r²SCAN predicts that MgZn2F6 (P-31m) (300 K) has a heat-carrier mean free path (median) of 21 nm, a median heat-carrier speed of 2.8 km s⁻¹ and a median relaxation time τ of the heat carriers of 5.9 ps.
PBEsol gives Zn2AlBiO6 (R3) (-2% biaxial strain parallel to (11-20)) a lowest zone-center optical phonon frequency (negative if imaginary) of 124.5 cm^-1.
r²SCAN gives ZrPdP (P-62m) an intraband plasma frequency of 2.83 eV, a √⟨v_F²⟩ of 2.68 ×10⁵ m/s, a bulk resistivity × electron mean free path of 18.4 ×10⁻¹⁶ Ω m², a minimum plasma energy ħω_p of 2.64 eV, a ħω_p (max) of 3.18 eV and a ρλ product along the best axis of 17.1 ×10⁻¹⁶ Ω m².
optB88-vdW predicts that the (100) surface of CaTl2I4 (C2/m) (19.6 Å thin film) (remark: doubtful: it includes the strain energy of another functional's geometry) has a surface energy γ of 0.2 J/m2.
DD-RSH-CAM with spin-orbit coupling predicts that Rb2Ga2B2P4O16(OH)2 (P1) has an offset of the lowest direct gap above the band gap calculated with DD-RSH-CAM of 0.00 eV.
When TlPbPS4 (Pnma) is measured, the volume is 25.05 Å³/atom (293 K, diffraction). r²SCAN+rVV10 gives TlPbPS4 (Pnma) a volume of 25 Å³/atom.
r²SCAN predicts that ZrNiC (P-62m) has an intraband plasma frequency of 1.71 eV, a √⟨v_F²⟩ of 2.65 ×10⁵ m/s, a bulk resistivity × electron mean free path of 51.8 ×10⁻¹⁶ Ω m², a minimum plasma energy ħω_p of 1.38 eV, a ħω_p (max) of 2.23 eV and a ρλ product along the best axis of 36.7 ×10⁻¹⁶ Ω m².
r²SCAN+rVV10 predicts that hexagonal BN(0001) covered by hexagonal Pd2Si(0001) has a closest atomic contact across the interface of 3.01 Å and an interfacial dipole shift of 0.94 eV.